W2SeS3 (space group P-6m2), S vacancy, site 2g at 0 0 0.31 / r2SCAN+rVV10 with HSE06 band edges / transition level above valence band (0/-1) 1.07 eV / transition level below conduction band (0/-1) 0.35 eV / transition level above valence band (-1/-2) 1.24 eV / transition level below conduction band (-1/-2) 0.19 eV
wurtzite beryllia (space group P6_3mc, #186), +1% [11-20] uniaxial strain / Tersoff (force field) / energy relative to the unstrained cell 1.012 meV/atom / uniaxial stress, positive in tension 4.401 GPa
Ta5Fe (space group C2/m) / r2SCAN / site moments (Fe) 1.64 μB
CoFeSrGe2 (space group I-4m2, #119), (001) surface plane, top layer a half layer of Sr, then Ge / r2SCAN / surface energy 1.0 J/m²
SbSiTe3 (space group R-3) / r2SCAN and r2SCAN+rVV10 / highest polar longitudinal frequency 352 cm-1
BiSbMgO6 (space group P4_2/mnm, #136), chemically disordered alloy / r2SCAN / formation energy -1.7 eV per atom
C40 chromium disilicide, Ag-on-Si substitution, on 1 of 18 sublattice sites / PBEsol / substitution energy 2.7 eV
InGaSnO5 (space group P2/m), electrons / HSE06 + SOC / Seebeck coefficient at 300 K (doping 1e+18 per cm³) -323 μV/K / Seebeck coefficient at 300 K (doping 1e+19 per cm³) -143 μV/K / Seebeck coefficient at 300 K (doping 1e+20 per cm³) -38 μV/K
Au8Si (space group I4/mmm) / r2SCAN / calculated band gap 0.0 eV
Ni5Co (space group C2/m, #12) / r2SCAN (remark: metallic, and in good metals electrons carry most of the heat) / bulk over shear modulus 2.06 / longitudinal sound speed 6.27 km/s / transverse sound speed 3.41 km/s / mean sound speed 3.80 km/s / Debye temperature 516 K / minimum lattice thermal conductivity 1.5 W/(m K)
Sr2Ta2O7 (strontium pyrotantalate) (space group Fd-3m, #227) / r2SCAN / calculated least direct gap 2.07 eV / calculated band gap with spin-orbit coupling 2.01 eV [expt.: Sr2Ta2O7 (Cmcm): band gap 4.5 eV, band gap 4.6 eV]
Ca3Ga2P4 (space group C2/c), holes / HSE06 + SOC / Seebeck coefficient at 900 K (doping 1e+18 per cm³) 528 μV/K / Seebeck coefficient at 900 K (doping 1e+19 per cm³) 333 μV/K / Seebeck coefficient at 900 K (doping 1e+20 per cm³) 160 μV/K
Sc6CO5 (space group C2/m, #12) / r2SCAN / field gradient Vzz (C) 0.02 ×10²¹ V/m²
ZrNbF6 (space group Fm-3m), on the lattice of TiNbF6 / r2SCAN+SOC (remark: doubtful: a missing or small moment may come from starting with too little spin, or none) / density of states within about 0.2 eV of the Fermi level 0.918 states/eV per atom
R-3m PtCoO2(0001) on Pm-3m Rb3AuO(110) / r2SCAN+rVV10 (remark: this method failed a lab check: work of separation) / work of separation 1.45 J/m²
Pm-3m YAg(110) on F-43m TiPtGe(110) / r2SCAN+rVV10 (remark: this method failed a lab check: work of separation) / work of separation 2.84 J/m²